Simulation summary

With r2SCAN, we obtain for Li2AgSb (F-43m) a net magnetic moment of 0.00 μB/atom. With HSE06@PBE, we obtain for the GaAlTeO6 (100) surface (P-42_1m) (6.9 Å thick) a calculated smallest direct gap of 2.805 eV. Calculations on CaNb2N2 (R-3m) (compare: mixture) with RPBE against the same mixture yield an energy in RPBE above the mixture of its competing phases of 83 meV per atom. With r2SCAN, we obtain for K2Lu3Zn6Ge4 (P-3m1) a spin polarisation of the current, negative for the minority spin of 0.0 %, a lowest plasma frequency of any direction of 0.20 eV, a highest plasma frequency of any direction of 3.65 eV, a resistivity times mean free path of 30.4 10⁻¹⁶ Ω m², a resistivity times mean free path, along the best axis of 20.4 10⁻¹⁶ Ω m² and a root-mean-square Fermi velocity of 4.76 10⁵ m/s. With r2SCAN+rVV10, we obtain for K2PbCl6 (P-3) a density of 3.34 g/cm³ and a cohesive energy of 3.00 eV/atom. With PBEsol on HSE06 bands + spin-orbit coupling, we obtain for InAlP2 (P-4m2) an electron mobility at 300 K (mean over directions) of 305.4 cm²/(V s), an electron mobility at 300 K (in the basal plane) of 244.8 cm²/(V s), an electron mobility at 300 K (along c) of 426.5 cm²/(V s), an electron mobility at 300 K (along the stress) of 244.8 cm²/(V s), an electron mobility at 300 K (across the stress, on average) of 335.6 cm²/(V s) and a hole mobility at 300 K (mean over directions) of 183.2 cm²/(V s). In experiments on Al0.5In0.5P (alloy, F-43m), the electron mobility is 400 cm²/(V s) (1e+17 carriers per cm³, 300 K, n-type, Se-doped). With PBEsol, we obtain for GaInN2 (P-4m2) a calculated smallest direct gap of 0.292 eV. Experiment gives In0.5Ga0.5N (alloy, wurtzite, P63mc) a band gap of 1.75 eV (film, 295 K, optical absorption). Calculations on face-centered cubic Li with PW91 yield a density of states within about 0.4 eV of the Fermi level of 0.476 states/eV per atom, a Drude plasma energy (mean over directions) of 6.646 eV and a resistivity times mean free path, ρλ (mean over directions) of 9.402 10⁻¹⁶ Ω m². Experiment gives Li (Im-3m) a plasma energy of 6.4 eV (by fitting optical data). With PBE, we obtain for Al3N2As (P3m1) a formation energy of -0.71 eV/atom. Calculations on La2H5 (P4/mmm) with r2SCAN yield a net magnetic moment of 0.00 μB/atom. Calculations on half-Heusler MgPdSb with r2SCAN yield a volume of 20.8 Å³/atom. With r2SCAN, we obtain for KPO3 (P2_12_12_1) a calculated least direct gap of 5.89 eV.